{"formula": "GdVO4", "sg": "I41/a", "measured": "GdVO4 (I41/amd): linear thermal expansion coefficient = 4.05 10⁻⁶/K (powder, in the basal plane, 303 to 1173 K, high-temperature X-ray diffraction); GdVO4 (zircon, I41/amd): linear thermal expansion coefficient = 7.3 10⁻⁶/K (single crystal, along c)", "xc": "r2SCAN", "axial thermal expansivity (1/a)(da/dT) at room temperature [ppm/°C]": 4.8, "linear thermal expansion coefficient α_b at room temperature [ppm/°C]": 4.8, "c-axis CTE at room temperature [ppm/°C]": 10.8}
{"formula": "C1 Co1 Gd1", "sg": "P42/mmc", "xc": "r2SCAN", "Gd 5d projected DOS at the Fermi level (states/eV per Gd atom)": 0.25, "Gd 4f projected DOS at the Fermi level (states/eV per Gd atom)": 0.023, "Co 3d projected DOS at the Fermi level (states/eV per Co atom)": 1.02, "C 2p projected DOS at the Fermi level (states/eV per C atom)": 0.087}
{"formula": "NbRuRhGa", "sg": "F-43m", "xc": "LDA", "formation enthalpy [eV per atom]": -0.46}
{"formula": "Co1 Mn2 N1 Pt1", "sg": "P4/mmm", "xc": "r2SCAN", "largest spin magnetic moment in an atom-centered sphere [μ_B]": 3.22}